Calculated properties

ordered Ba0.5Sr0.5RuO3 (space group Imm2) (uniaxial strain ε = -0.75% along [001]) was studied in PBEsol+DMFT, where its Sommerfeld coefficient γ equals 35.180 mJ/(mol K²).

Within r²SCAN, Pd7Cu4Sn (space group P-3m1) is found to have an energy above the convex hull of 66 meV per atom, an atomization energy per atom of 4.15 eV per atom, a density of states at the Fermi level of 0.37 per eV per atom, a Sommerfeld constant without mass enhancement of 10.4 mJ/(mol K²), a density of 10.82 g/cm³ and a DFT+SOC formation energy of -0.181 eV per atom.

Within PBEsol+DMFT, Pd4Ag2Hg (space group Immm) is found to have a Sommerfeld coefficient γ of 6.972 mJ/(mol K²).

Within r2SCAN, harmonic, at constant volume, CoNi4Be8 (space group P2/m) is found to have a C_V(298 K) from r2SCAN harmonic phonons of 242 J/(mol K).

Mg5Pd4Ga (space group P4/mmm) was studied in r²SCAN, where its energy above the convex hull equals 35 meV per atom, its atomization energy per atom equals 3.39 eV per atom, its density of states at the Fermi level equals 0.31 per eV per atom, its Sommerfeld constant without mass enhancement equals 7.4 mJ/(mol K²) and its density equals 6.33 g/cm³.

Within r2SCAN+U, MnGa2AsO8 (space group Cmmm) is found to have an energy above the convex hull of 93 meV per atom, a density of states at the Fermi level of 0.37 per eV per atom, a Sommerfeld constant without mass enhancement of 10.4 mJ/(mol K²) and a density of 5.70 g/cm³.

PbTi2O5 (space group Pmmn) was studied in r2SCAN+U, harmonic, at constant volume, where its phonon heat capacity at 298 K in the harmonic approximation (r2SCAN+U) equals 153.6 J/(mol K).

Within r²SCAN, Ca2AgNiN2 (space group Pmmm) is found to have an energy above the convex hull of 127 meV per atom, an atomization energy per atom of 4.13 eV per atom, a density of states at the Fermi level of 0.21 per eV per atom, a Sommerfeld constant without mass enhancement of 2.94 mJ/(mol K²) and a density of 4.76 g/cm³.

Within r²SCAN, Pd2Pt3Ag (space group P-3m1) is found to have an energy above the convex hull of 11 meV per atom, an atomization energy per atom of 4.73 eV per atom, a density of states at the Fermi level of 1.30 per eV per atom, a Sommerfeld constant without mass enhancement of 18.36 mJ/(mol K²), a density of 16.27 g/cm³ and a DFT+SOC formation energy of -0.041 eV per atom.

Within PBEsol+DMFT, Ca2Co3Au (space group R-3m) (biaxially strained by +2% in the (10-10) plane) is found to have a Sommerfeld coefficient γ of 168.30 mJ/(mol K²).

NaCdGe (space group Imm2) was studied in r²SCAN, where its energy above the convex hull equals 17 meV per atom, its atomization energy per atom equals 2.15 eV per atom, its density of states at the Fermi level equals 0.26 per eV per atom, its Sommerfeld constant without mass enhancement equals 1.86 mJ/(mol K²) and its density equals 5.14 g/cm³.

FePd3Pt4 (space group C2/m) was studied in r²SCAN, where its energy above the convex hull equals 27 meV per atom, its atomization energy per atom equals 5.11 eV per atom, its density of states at the Fermi level equals 0.85 per eV per atom, its Sommerfeld constant without mass enhancement equals 15.92 mJ/(mol K²), its density equals 16.13 g/cm³ and its DFT+SOC formation energy equals -0.144 eV per atom.

Within r²SCAN, Nb3Rh4Pd (space group Pmma) is found to have an energy above the convex hull of 49 meV per atom, an atomization energy per atom of 6.09 eV per atom, a density of states at the Fermi level of 0.65 per eV per atom, a Sommerfeld constant without mass enhancement of 12.32 mJ/(mol K²) and a density of 10.88 g/cm³.

HfNb6P4 (space group P-6m2) was studied in PBEsol+DMFT, where its Sommerfeld coefficient γ equals 28.06 mJ/(mol K²).

Within r2SCAN+U, CoB2O4 (space group C2/c) is found to have a 50 K vibrational entropy of 2.1 J/(mol K), a 100 K vibrational entropy of 11.9 J/(mol K), a 200 K vibrational entropy of 41.3 J/(mol K), a 298 K vibrational entropy of 73.5 J/(mol K), a 600 K vibrational entropy of 158.2 J/(mol K) and a 1000 K vibrational entropy of 236.6 J/(mol K).

UV2Se6 (space group C2/m) was studied in r2SCAN+rVV10, where its energy above the convex hull equals 88 meV per atom, its atomization energy per atom equals 4.58 eV per atom, its density of states at the Fermi level equals 0.56 per eV per atom, its Sommerfeld constant without mass enhancement equals 11.88 mJ/(mol K²), its density equals 6.14 g/cm³ and its DFT+SOC formation energy equals -1.034 eV per atom.

Ba2Cr7O14 (space group R-3m) was studied in r2SCAN+U, where its energy above the convex hull equals 33 meV per atom, its density of states at the Fermi level equals 0.13 per eV per atom, its Sommerfeld constant without mass enhancement equals 6.9 mJ/(mol K²) and its density equals 5.38 g/cm³.

Sc2AsS (space group R-3m) was studied in r2SCAN, harmonic, at constant volume, where its C_V(298 K) from r2SCAN harmonic phonons equals 91.6 J/(mol K).

LiSmP4O12 (space group C2/c) was studied in r²SCAN, where its 50 K vibrational entropy equals 18 J/(mol K), its 100 K vibrational entropy equals 68 J/(mol K), its 200 K vibrational entropy equals 180 J/(mol K), its 298 K vibrational entropy equals 279 J/(mol K), its 600 K vibrational entropy equals 511 J/(mol K) and its 1000 K vibrational entropy equals 716 J/(mol K).

Within PBEsol+DMFT, Zr3NbAl2C2 (space group P-6m2) is found to have a Sommerfeld coefficient γ of 6.104 mJ/(mol K²).

Within PBEsol+DMFT, Hf2Ti2Al3 (space group P6/mmm) (-1.5% uniaxial strain along [1-100]) is found to have a Sommerfeld coefficient γ of 9.765 mJ/(mol K²).

In experiments on NiPt (P4/mmm), the formation enthalpy is -19 kJ/mol (298 K, calorimetry). In experiments on Pt0.5Ni0.5 (alloy, disordered fcc, Fm-3m), the Sommerfeld coefficient is 12.81 mJ/(mol K²) (polycrystal, disordered, low-temperature specific heat). NiPt (space group Cmmm) was studied in r²SCAN, where its energy above the convex hull equals 105 meV per atom, its atomization energy per atom equals 5.19 eV per atom, its density of states at the Fermi level equals 1.09 per eV per atom, its Sommerfeld constant without mass enhancement equals 5.14 mJ/(mol K²), its density equals 15.86 g/cm³ and its DFT+SOC formation energy equals -0.021 eV per atom.

Within PET-MAD, harmonic, on a structure that the potential relaxed and DFT didn't, Bi2CuInO6 (space group C2/m) is found to have an ω_upper/ω_lower of the lowest phonon gap (MLIP, 1 if none) of 1.14, a ZPE (MLIP) of 49.5 meV per atom and a vibrational entropy at 298 K from a machine-learning potential of 266 J/(mol K).

Within r²SCAN, CaAgAs (space group Pnma) is found to have a 50 K vibrational entropy of 15.9 J/(mol K), a 100 K vibrational entropy of 45.3 J/(mol K), a 200 K vibrational entropy of 89.1 J/(mol K), a 298 K vibrational entropy of 117.3 J/(mol K), a 600 K vibrational entropy of 168.6 J/(mol K) and a 1000 K vibrational entropy of 206.4 J/(mol K).

Within r²SCAN, Ba6IrIn2 (space group P2_1/c) is found to have an energy above the convex hull of 20 meV per atom, an atomization energy per atom of 3.04 eV per atom, a density of states at the Fermi level of 0.40 per eV per atom, a Sommerfeld constant without mass enhancement of 8.55 mJ/(mol K²), a density of 4.91 g/cm³ and a DFT+SOC formation energy of -0.348 eV per atom.

Within PET-MAD, harmonic, at constant volume, on a structure that the potential relaxed and DFT didn't, Y3NiHfN5 (space group P2_1/c) is found to have a harmonic vibrational heat capacity at T = 298 K using a machine-learning force field (MLFF) of 197 J/(mol K).

Within r²SCAN, Sr6MgCu (space group Amm2) is found to have an energy above the convex hull of 82 meV per atom, an atomization energy per atom of 2.00 eV per atom, a density of states at the Fermi level of 0.89 per eV per atom, a Sommerfeld constant without mass enhancement of 16.88 mJ/(mol K²) and a density of 2.77 g/cm³.

K3Ce2PaS6 (space group C2/m) was studied in r2SCAN+rVV10, where its energy above the convex hull equals 34 meV per atom, its atomization energy per atom equals 5.06 eV per atom, its density of states at the Fermi level equals 0.54 per eV per atom, its Sommerfeld constant without mass enhancement equals 15.2 mJ/(mol K²), its density equals 4.15 g/cm³ and its DFT+SOC formation energy equals -1.979 eV per atom.

Within r²SCAN, YMnSi2 (space group Pnma) is found to have an energy above the convex hull of 0.0 meV per atom, an atomization energy per atom of 4.83 eV per atom, a density of states at the Fermi level of 0.55 per eV per atom, a Sommerfeld constant without mass enhancement of 5.16 mJ/(mol K²) and a density of 4.77 g/cm³.

Within r²SCAN, La2Ag3Al5 (space group Ibam) is found to have an energy above the convex hull of 5 meV per atom, an atomization energy per atom of 3.87 eV per atom, a density of states at the Fermi level of 0.46 per eV per atom, a Sommerfeld constant without mass enhancement of 10.8 mJ/(mol K²) and a density of 5.77 g/cm³.

Within r²SCAN, AgAu14Ge (space group Amm2) is found to have an energy above the convex hull of 46 meV per atom, an atomization energy per atom of 3.39 eV per atom, a density of states at the Fermi level of 0.36 per eV per atom, a Sommerfeld constant without mass enhancement of 13.4 mJ/(mol K²), a density of 17.37 g/cm³ and a DFT+SOC formation energy of 0.032 eV per atom.

Within r²SCAN, Sr3LaAl8 (space group R3m) is found to have an energy above the convex hull of 14 meV per atom, an atomization energy per atom of 3.52 eV per atom, a density of states at the Fermi level of 0.40 per eV per atom, a Sommerfeld constant without mass enhancement of 11.3 mJ/(mol K²) and a density of 3.69 g/cm³.